{"formula": "TiMnRu2", "sg": "P4/mmm", "xc": "r2SCAN", "B_0 [GPa]": 218}
{"formula": "potassium tetrafluoroargentate", "sg": "I4/mcm", "xc": "r2SCAN", "F-site V_zz [×10²¹ V/m²]": 21.4, "η_Q(F)": 0.02}
{"formula": "Mg4SnGe", "sg": "R-3m", "case": "temperature: 300 K", "xc": "r2SCAN", "intragrain lattice thermal conductivity along a for a grain size of 100 nm [W m⁻¹ K⁻¹]": 4.3, "lattice thermal conductivity along the b axis within a single 100 nm grain [W m⁻¹ K⁻¹]": 4.3, "grain-interior phonon thermal conductivity parallel to c at 100 nm grain size [W m⁻¹ K⁻¹]": 3.5}
{"formula": "Mg3Hg2Se5", "sg": "I-4m2", "xc": "r2SCAN + SOC", "remark": "The undoped crystal's own electrons and holes change the coefficient by 10 μV/K or more up to 10¹⁸ per cm³ at 900 K, and the second set's often at heavier doping and lower temperature too. Those values hang on the gap, and on giving electrons and holes the same relaxation time. r2SCAN usually makes a gap too narrow. HSE06 gives these bands a gap of 1.35 eV", "a-axis Seebeck coefficient α_a (undoped, T = 600 K) [μV/K]": -486, "a-axis Seebeck coefficient α_a (undoped, T = 900 K) [μV/K]": -305, "intrinsic c-axis thermopower at 600 K [μV/K]": -828, "intrinsic c-axis thermopower at 900 K [μV/K]": -553}
{"formula": "BaZn2GaSn", "sg": "I4mm", "xc": "r2SCAN", "absolute value of the nuclear quadrupole coupling constant of zinc [MHz]": 8.39, "highest pure quadrupole resonance frequency of zinc [MHz]": 2.48, "Ga-site V_zz [×10²¹ V/m²]": 3.64, "η_Q(Ga)": 0.00, "absolute value of the nuclear quadrupole coupling constant of gallium [MHz]": 15.1, "highest pure quadrupole resonance frequency of gallium [MHz]": 7.53}
{"formula": "SmIrSb", "sg": "Pnma", "xc": "r2SCAN+rVV10", "mass per unit volume [g/cm3]": 11.87, "E_hull (compound itself excluded from the hull) [meV per atom]": -20, "N(E_F) [per eV per atom]": 0.46}
{"formula": "Ba3Zn2Sn2", "sg": "C2/m", "case": "substitutional cesium impurity at the barium site (8-fold site), 1-in-12 replacement", "xc": "r2SCAN+SOC", "average DOS within approximately ±0.4 eV of the Fermi level [states/eV per atom]": 0.529}
{"formula": "ScCo6Ge4", "sg": "P-6m2", "xc": "r2SCAN", "net magnetic moment μ [μB per atom]": 0.00}
{"formula": "SrCaFeN2", "sg": "C2/m", "case": "ε = -2.25% along [100], all other strain components zero", "xc": "r2SCAN", "directionally averaged hole effective mass (harmonic mean) [m₀]": 1.965, "maximum spin magnetic moment on a single atom [μB]": 2.801, "strain energy [meV per atom]": 2.515, "uniaxial stress (tension positive) [GPa]": -1.864}
{"formula": "RuPb2", "sg": "I4/mcm", "xc": "r2SCAN", "average DOS within approximately ±0.2 eV of the Fermi level [states/eV per atom]": 0.803}
{"formula": "CaTe2O5", "sg": "P21/c", "case": "native oxygen interstitial, under the most favorable growth conditions for the defect", "xc": "r2SCAN with HSE06 band edges", "midgap formation energy [eV]": 1.02}
{"formula": "SnPbSi2O8", "sg": "C2/m", "xc": "PBEsol", "directionally averaged hole effective mass (harmonic mean) [m₀]": 1.425, "G_H [GPa]": 106.9, "E_Hill [GPa]": 276.4, "Poisson's ratio from the Hill-averaged bulk and shear moduli": 0.292, "longitudinal wave velocity of the polycrystalline aggregate [km s⁻¹]": 7.307}
{"formula": "CaIr3Ga2", "sg": "P6/mmm", "xc": "r2SCAN", "small-sphere absorption in water over the 400–700 nm range [μm²/μm³]": 23, "small-sphere absorption in water over the 700–1350 nm range [μm²/μm³]": 3.3}
{"formula": "NaAgBe2F6", "sg": "C2/c", "xc": "r2SCAN", "Na-site V_zz [×10²¹ V/m²]": 0.84, "η_Q(Na)": 0.01, "absolute value of the nuclear quadrupole coupling constant of sodium [MHz]": 2.11, "highest pure quadrupole resonance frequency of sodium [MHz]": 1.05, "Ag-site V_zz [×10²¹ V/m²]": -5.94, "η_Q(Ag)": 0.82}
{"formula": "Sm2Co(SO4)2(TeO3)2", "sg": "P-1", "xc": "HSE06", "remark": "4f moments left out", "maximum absolute site-projected moment within Co spheres [μB]": 2.63}
{"formula": "MnNiFe6Co6", "sg": "Amm2", "xc": "r2SCAN", "enthalpy of formation [eV/atom]": -0.12}
{"formula": "CaAlSi", "sg": "I41md", "case": "(100) surface, film thickness 8.4 Å", "xc": "LDA", "calculated electronic band gap [eV]": 0.00, "experiment": "bulk CaAlSi (P-6m2): band gap 0 eV (a metal, no gap)"}
{"formula": "ZrPtSi", "sg": "Pnma", "xc": "r2SCAN", "G_H [GPa]": 108.9, "E_Hill [GPa]": 275.9, "Poisson's ratio from the Hill-averaged bulk and shear moduli": 0.266, "longitudinal wave velocity of the polycrystalline aggregate [km s⁻¹]": 5.669, "isotropic aggregate V_S [km s⁻¹]": 3.200, "Debye temperature from elastic wave velocities [K]": 417.5}
{"formula": "In2O3", "sg": "Pbcn", "case": "-3% biaxial strain in the (010) plane", "xc": "PET-OMat-S (machine-learned potential)", "remark": "without LO-TO splitting", "highest-frequency Γ mode without LO–TO splitting [cm^-1]": 611, "experiment": "unstrained In2O3 (cubic bixbyite, Ia-3): highest zone-centre phonon 628 cm⁻¹ (powder, 300 K, Raman scattering)"}
{"formula": "KBiO2", "sg": "C2/c", "case": "holes", "xc": "r2SCAN + SOC", "maximum power factor divided by relaxation time at 300 K with a Seebeck coefficient magnitude of at least 100 μV/K [×10¹⁰ W/(m K² s)]": 8.7}
{"formula": "GeSi2O6", "sg": "P43212", "case": "(116) surface", "xc": "r2SCAN", "E_surf [J m-2]": 1.73}
{"formula": "K3Ag3Sb2", "sg": "R-3m", "xc": "r2SCAN+rVV10", "splitting of the top two valence bands [eV]": 0.00}
{"formula": "KAgBeBr4", "sg": "P21/m", "xc": "r2SCAN+rVV10", "electron effective mass along the b axis [m₀]": 0.36, "effective mass m_n* for electrons 12° away from the a axis [m₀]": 0.37, "electron effective mass at 12° from c* [m₀]": 0.44}
{"formula": "Hf3Rh2C2", "sg": "I4/mmm", "xc": "r2SCAN", "Rh-site V_zz [×10²¹ V/m²]": -9.96, "η_Q(Rh)": 0.00, "C-site V_zz [×10²¹ V/m²]": 0.98, "η_Q(C)": 0.00}